Crystal & Space group & Case & Method & Remark & Result & measured \\
\hline
Cs4CeTh3S8 & R-3m & - & HSE06 & - & calculated band gap 0.00 eV & - \\
PtAg & P$\bar{6}$m2, No. 187 & - & r²SCAN & - & width of hyperbolic range 0.00 eV; mean interband ε2 from 800 to 2500 nm 19 & - \\
Zn$_{2}$Ga$_{2}$O$_{5}$ & R3m, No. 160 & 600 K & r²SCAN & - & cubic forces at classical thermal displacements percent of harmonic 23; four phonon percent of heat carrying phonons scattering 14; tunnelling percent of conductivity 12 & - \\
MnNi$_{6}$Cu$_{5}$ & P2/m, No. 10 & - & r²SCAN & - & resistivity times mean free path along worst axis 9.83 ×10⁻¹⁶ Ω m²; spin polarisation of current 51 % & - \\
Hf$_{2}$CN & I4$_{1}$/amd, No. 141 & S dopant on a N site, substitution level 1/8 & r²SCAN & doubtful & substitution energy 2.31 eV & - \\
BaIrIn$_{4}$ & Pmma, No. 51 & - & r²SCAN & - & elastic constant (C44) 42.6 GPa; elastic constant (C55) 23.3 GPa; elastic constant (C66) 48.3 GPa & - \\
Sr$_{2}$Pd$_{3}$Ag & R$\bar{3}$m, No. 166 & - & r²SCAN & - & permittivity at 633 nm (ε1) -0.72; permittivity at 633 nm (ε2) 19 & - \\
As2Se3 & C2/m & Cr on As's site, site 4i at 0.3 0 0.86, in the growth that favours it most & r²SCAN+rVV10 with HSE06 band edges & - & formation energy with Fermi level in mid gap -0.09 eV & - \\
Ag$_{2}$MgSiSeTe$_{3}$ & Cm, No. 8 & - & r²SCAN & - & lowest optical phonon at the zone centre (negative if imaginary) 35.68 cm⁻¹ & - \\
HfPd$_{12}$In$_{3}$ & P4/mmm, No. 123 & - & r²SCAN & - & states at the Fermi level per eV per atom of its element (Hf 5d) 0.38; states at the Fermi level per eV per atom of its element (Pd 4d) 0.54; states at the Fermi level per eV per atom of its element (In 5s) 0.16; states at the Fermi level per eV per atom of its element (In 5p) 0.15 & - \\
InNbO4 & P2/c & - & r²SCAN & without LO-TO splitting & highest zone-center phonon 807 cm-1 & highest zone-centre phonon = 817 cm⁻¹ (powder, Raman spectroscopy) \\
C8H16MnN6O8 & P21/c & - & r²SCAN+rVV10 & - & magnetic moment 0.13 μB/atom & - \\